Computed values

In2Se2BrI (Cm) was studied in LDA+SOC, where its calculated Eg equals 0.97 eV. P42/m La2Pd2O5(100) on I-42d CuInSe2(101) was studied in r2SCAN+rVV10 with HSE06 band edges, where its valence band offset (film relative to the substrate) equals -1.39 eV and its conduction band offset (film relative to the substrate) equals 0.730 eV. Within rVV10, plutonium(III) iodide (PuI3) (No. 63) is found to have an a-axis lattice constant of 4.264 angstrom, a b-axis lattice constant of 14.10 angstrom, a lattice constant c of 10.04 angstrom, a density ρ of 6.873 g/cm3, an average nearest-neighbor distance of 3.200 angstrom and an average interlayer distance d of 7.050 angstrom. As measured, PuI3 (Cmcm) has a = 4.33 Å (powder, Debye-Scherrer X-ray diffraction, on the paper's own axes) and a density of 6.936 g/cm³. Within r²SCAN, Ti3Ir2Zn (No. 123) is found to have a DOS at EF with SOC of 0.90 per eV per atom and a cohesive energy per atom with spin-orbit coupling (SOC) of 5.37 eV atom⁻¹. CaCo2B2N (I4/mmm) was studied in r²SCAN, where its lightness (L*) equals 78, its colour parameter a* equals -1, its CIELAB yellow-blue coordinate b* equals 7 and its CIELAB chroma C* equals 7. Within optB86b-vdW, filled skutterudite LaRu4Sb12 is found to have a modulus of elasticity in shear (isotropic) of 51.1 GPa, a Young's modulus (isotropic average) of 131 GPa, a ν (polycrystalline) of 0.281, a c11 of 199 GPa, a c12 of 50.2 GPa and a c13 of 50.2 GPa. Measurements on LaRu4Sb12 (Im-3) find a C11 of 167.6 GPa (single crystal, 77 K, ultrasound). Within Stillinger-Weber (force field), Cd3ZnS3Te (P3m1) is found to have a c44 of 28.70 GPa, a Poisson's ratio (Hill) of 0.295, a longitudinal sound velocity vl (polycrystalline) of 4.714 km/s, an isotropic aggregate VS of 2.542 km/s and a Debye characteristic temperature from elastic data of 287.6 K. Rh2NiGa (No. 225) was studied in r²SCAN, where its D(EF) equals 0.84 per eV per atom. La5Ru2Au (I4/mcm) was studied in r²SCAN, where its principal component of the electric field gradient at the ruthenium site equals -4.54 ×10²¹ V/m², its Ru quadrupolar asymmetry parameter ηQ equals 0.41, its abs(CQ) for Ru equals 50.5 MHz and its highest Ru NQR frequency equals 14.7 MHz. Within r2SCAN+rVV10 shifted to the HSE06 gap, Cs2NaVSe4 (No. 11) is found to have a calculated absorption onset energy minus bandgap of 0.05 eV, an E_onset (direct absorption, α = 10/μm) of 2.38 eV, an absorption coefficient at 589 nm from direct transitions of 0.00 per μm and a photovoltaic efficiency limit of a 0.5 μm film from direct optical transitions of 18.6 %. Within HSE06 with spin–orbit coupling, electrons in the conduction band of delafossite copper tantalum nitride (No. 166) is found to have a thermoelectric power (TEP) at 900 K with doping of 1e+18 per cubic centimetre of -720 μV/K, a thermoelectric power (TEP) at 900 K with doping of 1e+19 per cubic centimetre of -522 μV/K, a thermoelectric power (TEP) at 900 K with doping of 1e+20 per cubic centimetre of -325 μV/K and a thermoelectric power (TEP) at 900 K with doping of 1e+21 per cubic centimetre of -139 μV/K. Within r2SCAN+rVV10, the (102) surface of AgCu2SbS4 (I-42m) is found to have a workfunction of 5.61 eV. Within r2SCAN with HSE06 band edges, F on O's site in Zr2WO4(PO4)2 (Pbcn) (site 8d at 0.03 0.17 0.42, in the growth that favours it most) (remark: further charges may be stable) is found to have a formation energy with the Fermi level at midgap of 0.48 eV. Ba3Sc2MoO9 (P-3m1) was studied in r²SCAN, where its modulus of elasticity in shear equals 88.8 GPa, its tensile modulus equals 220 GPa, its Poisson ratio equals 0.24, its density ρ equals 5.88 g/cm3, its bulk modulus under hydrostatic loading equals 141 GPa and its universal anisotropy index A^U equals 0.01. Ni5AuSn6 (R-3) (-2.25% biaxial strain in the (0001) plane) was studied in r²SCAN, where its lowest zone-centre optic mode frequency (negative when imaginary) equals 66.33 1/cm. BiSc(BO3)2 (No. 148) was studied in r²SCAN, where its dimensionless Fröhlich coupling strength for electrons equals 3.22, its electron polaron stabilization energy equals 213 meV, its e⁻ polaron eff. mass equals 2.4 m_e, its dimensionless Fröhlich hole–phonon coupling constant equals 4.18, its binding energy of the hole polaron equals 279 meV and its polaron effective mass mp* (holes) equals 5.6 m_e. MgBeSn2P4 (No. 82) was studied in r²SCAN, where its compression modulus equals 70 GPa. Within r2SCAN+rVV10, RePCl9 (P-1) is found to have a Re 5d orbital occupancy per atom of 5.0, a Re 5d-band center vs. VBM (occupied states) of -3.05 eV, a P 3p orbital occupancy per atom of 1.6, a P 3p-band center vs. VBM (occupied states) of -8.08 eV, a Cl 3p orbital occupancy per atom of 5.2 and a Cl 3p-band center vs. VBM (occupied states) of -3.78 eV. Within r2SCAN+rVV10, C8H24Ge4MnN2S10 (No. 82) is found to have an elastic constant C11 of 30.8 GPa, an elastic constant C12 of 8.4 GPa, an elastic constant C13 of 15.0 GPa, an elastic constant C33 of 24.1 GPa, an elastic constant C44 of 12.7 GPa and an elastic constant C66 of 8.1 GPa. Mg5PdAu2In2 (No. 127) was studied in r²SCAN, where its plasma frequency ωp equals 5.83 eV, its root-mean-square Fermi velocity equals 9.45 ×10⁵ m/s, its ρλ equals 14.6 ×10⁻¹⁶ Ω m², its minimum plasma frequency equals 5.81 eV, its maximum plasma frequency equals 5.84 eV and its ρλ along the most favorable axis equals 13.4 ×10⁻¹⁶ Ω m². alpha-aluminium orthophosphate was studied in r²SCAN, where its static dielectric constant ε0 equals 4.5. When it is measured, the static permittivity is 4.73 (berlinite, single crystal, in the basal plane, unclamped). NbIr2Co (No. 63) was studied in HSE06, where its density of states within about 0.2 eV of the Fermi energy equals 0.302 states/eV per atom. Mn3OF5 (C2/m) was studied in r2SCAN+U, where its compression modulus equals 111 GPa. HgZn3STe3 (No. 156) was studied in GGA-PBEsol, where its lowest zone-centre optic mode frequency (negative when imaginary) equals 21.62 1/cm. Within r²SCAN, Li2BeTiO4 (I-4) is found to have a calculated Eg of 5.41 eV. Rb3CrPu2Te6 (No. 12) was studied in r2SCAN+rVV10, where its mean Bader atomic volume of rubidium equals 30.0 Å³, its mean Bader atomic volume of chromium equals 13.5 Å³, its mean Bader atomic volume of plutonium equals 23.6 Å³ and its mean Bader atomic volume of tellurium equals 47.0 Å³. MoNiAg2Al6 (No. 38) was studied in PET-MAD-S 1.6 (machine-learned potential), where its volume per atom equals 15.0 Å³ per atom. FeNi4 (No. 71) was studied in r²SCAN, where its plasma frequency ωp equals 6.52 eV, its root-mean-square Fermi velocity equals 4.21 ×10⁵ m/s, its ρλ equals 7.36 ×10⁻¹⁶ Ω m², its minimum plasma frequency equals 6.00 eV, its maximum plasma frequency equals 7.42 eV and its ρλ along the most favorable axis equals 4.71 ×10⁻¹⁶ Ω m². Co2GaGe (No. 225) was studied in r²SCAN, where its heat of formation equals -0.06 eV atom⁻¹. Rb5NpS6 (No. 12) was studied in HSE06, where its calculated Eg equals 1.83 eV. C14H12Cl6Si2 (No. 2) was studied in r2SCAN+rVV10, where its E_above_hull equals 112 meV/atom, its cohesive energy equals 4.86 eV atom⁻¹ and its density ρ equals 1.69 g/cm3. Ag2TeSeS2 (Cc) was studied in r2SCAN+rVV10, where its vibrational contribution to the free energy at 50 K equals 24 meV/atom, its vibrational contribution to the free energy at 100 K equals 16 meV/atom, its vibrational contribution to the free energy at 200 K equals -12 meV/atom, its vibrational contribution to the free energy at 298 K equals -51 meV/atom, its vibrational contribution to the free energy at 600 K equals -214 meV/atom and its vibrational contribution to the free energy at 1000 K equals -491 meV/atom.